Calculated properties

We ran PBEsol on B3 AlP ((001) biaxial strain, ε = +0.5%) and found that its density is 2.333 g/cm3, its mean NN distance is 2.375 Å, its shortest P–neighbor distance in the first coordination shell is 2.375 Å, its maximum distance from P to its first-shell neighbors is 2.375 Å and its lattice strain perpendicular to the (001) planes is -0.523 %. Experimentally, unstrained AlP (F-43m) has a density of 2.38 g/cm³ (298 K).

We ran PBEsol on fluorite CeO₂ ((001) biaxial strain, ε = +2%) (remark: without LO-TO splitting) and found that its highest-frequency Γ mode without LO–TO splitting is 446 1/cm. Measurements on unstrained CeO2 (cubic fluorite, Fm-3m) find a highest zone-centre phonon of 464 cm⁻¹ (ceramic, 300 K, Raman scattering).

When antiperovskite InLa₃N is calculated with r2SCAN+rVV10, the formation energy is -1.1 eV atom⁻¹.

We ran PBEsol on PdB (space group Pnma) and found that its density is 9.563 g/cm3, its mean NN distance is 2.028 Å, its cell length a is 6.164 Å, its unit cell dimension b is 3.094 Å, its unit-cell parameter c is 4.268 Å and its Pd-site bond length averaged over the 7 nearest neighbours is 2.357 Å.

We ran r2SCAN on CuCsSe (space group P6₃/mmc) (gap: HSE06, wavelength: 589, thickness: 500) and found that its computed Kane energy parameter of the lowest vertical band-to-band transition is 3.50 eV.

When HgNa₂O₂ (space group I4/mmm) is calculated with PBE, the average electron effective mass is 0.53 mₑ.

When Rh₃In/Os(0001) under +2% strain at 110 °C and 10000 Pa is calculated with PBE (remark: counted from water less hydrogen), the energy of adsorbed oxygen is 0.95 eV.

We ran r2SCAN on GaBaH₅ (space group P6₃mc) and found that its density is 3.63 g/cm3 and its cohesive energy of the solid is 2.62 eV atom⁻¹.

When MoK₂Br₄F₂ (space group I4/mmm) is calculated with r2SCAN+rVV10, the formation energy is -1.8 eV atom⁻¹.

We ran PBEsol on SiO₂ (space group Cc) (at 9 GPa) (remark: doubtful: the cell isn't fully relaxed; without LO-TO splitting) and found that its highest-frequency Γ mode without LO–TO splitting is 1272 1/cm. In the lab, SiO2 (P42/mnm) at ambient pressure shows a highest zone-centre phonon of 966.2 cm⁻¹ (Raman).

When TaSm₃O₇ (space group Ama2) is calculated with PBEsol, the density is 8.11 g/cm3.

We ran PET-OMat, harmonic (on a structure that the potential relaxed and DFT didn't) on BeNiTi₄ (space group P4/mmm) (element: Be) and found that its frequency of the softest zone-centre optic mode with a machine-learning interatomic potential (negative when imaginary) is 118 1/cm, its ω_max(Γ) (MLIP, no LO-TO splitting) is 443 1/cm, its lowest cell-doubling zone-boundary phonon frequency (MLIP, imaginary modes shown as negative) is 60 1/cm, its frequency of the most unstable phonon mode with a machine-learned interatomic potential (negative, or 0 if all modes are stable) is 0 1/cm, its maximum phonon frequency (machine-learning potential) is 462 1/cm and its first moment of the normalised phonon DOS from a machine-learned potential is 222 1/cm.